Se on Mo's site in MoSeS (P-3m1) (in the growth that favours it most) was studied in r2SCAN+rVV10 with HSE06 band edges (remark: further charges may be stable), where its formation energy with Fermi level at valence band top (charge +2) equals 4.08 eV, its formation energy with Fermi level at valence band top (charge +1) equals 3.78 eV, its formation energy with Fermi level at valence band top (charge 0) equals 3.56 eV, its formation energy with Fermi level at valence band top (charge -1) equals 4.21 eV and its formation energy with Fermi level at valence band top (charge -2) equals 5.40 eV. Within r2SCAN+rVV10, Ag3HfTe4 (P-43m) is found to have a colour CIELAB (L*) of 54, a colour CIELAB (a*) of 0.00, a colour CIELAB (b*) of -16 and a colour CIELAB (C*) of 16. As measured, NiB (Cmcm) has a volume of 8.02 Å³/atom (diffraction). NiB (P2_12_12_1, orthorhombic) was studied in r2SCAN, where its volume equals 7.8 Å³ per atom. Within r2SCAN, Sc6ZnBi2 (P-62m) is found to have an interband ε2 (0.5 eV) of 19, an interband ε2 (0.75 eV) of 22, an interband ε2 (1 eV) of 23, an interband ε2 (1.25 eV) of 19, an interband ε2 (1.5 eV) of 25 and an interband ε2 (2 eV) of 14. La3Nb2N5Se2 (I4/mmm, tetragonal) was studied in r2SCAN, where its gap slope with pressure equals -15.6 meV/GPa, its computed gap slope with log volume equals 1.77 eV, its computed least direct gap slope with log volume equals 1.77 eV and its hydrostatic bulk modulus equals 114 GPa. Measurements on Zn(HSeO3)2(H2O)4 (phase not stated) find a density of 2.665 g/cm³ (calculated from cell, X-ray). Within r2SCAN+rVV10, Zn(HSeO3)2·4H2O (C2/c) is found to have an energy above hull of 2 meV/atom, a cohesive energy of 3.63 eV/atom and a density of 2.76 g/cm³. the trigonal MgBr2 (0001)/tetragonal InGaSb2 (100) [zincblende (110)] heterointerface was studied in r2SCAN+rVV10 with HSE06 band edges, where its valence offset (film less substrate) equals -3.47 eV and its conduction offset (film less substrate) equals 1.88 eV. Within r2SCAN, Au5Bi2 (C2/m) is found to have a plasma frequency of 3.86 eV, a rms Fermi velocity of 6.08 ×10⁵ m/s, a resistivity times mean free path of 21.5 ×10⁻¹⁶ Ω m², a lowest plasma frequency of 3.16 eV, a highest plasma frequency of 4.20 eV and a resistivity times mean free path along best axis of 18.5 ×10⁻¹⁶ Ω m². Cu2ZnGeTe4 (I-4) was studied in HSE06 + spin-orbit coupling, where its undoped Seebeck coefficient with scattering by density of states (300 K) equals -260 μV/K, its undoped Seebeck coefficient with scattering by density of states (600 K) equals -135 μV/K and its undoped Seebeck coefficient with scattering by density of states (900 K) equals -78 μV/K. RhAuZn2 (I4/mmm, tetragonal) was studied in r2SCAN, where its mean interband ε2 from 800 to 2500 nm equals 16. Within r2SCAN, Ti2TeS2 (P21/m) is found to have a permittivity at 633 nm (ε1) of 4.1 and a permittivity at 633 nm (ε2) of 8.7. Co8IrS8 (Fm-3m, cubic) was studied in r2SCAN, where its sizes of spin moments (with spin-orbit coupling, Co) equals 0.43 μB.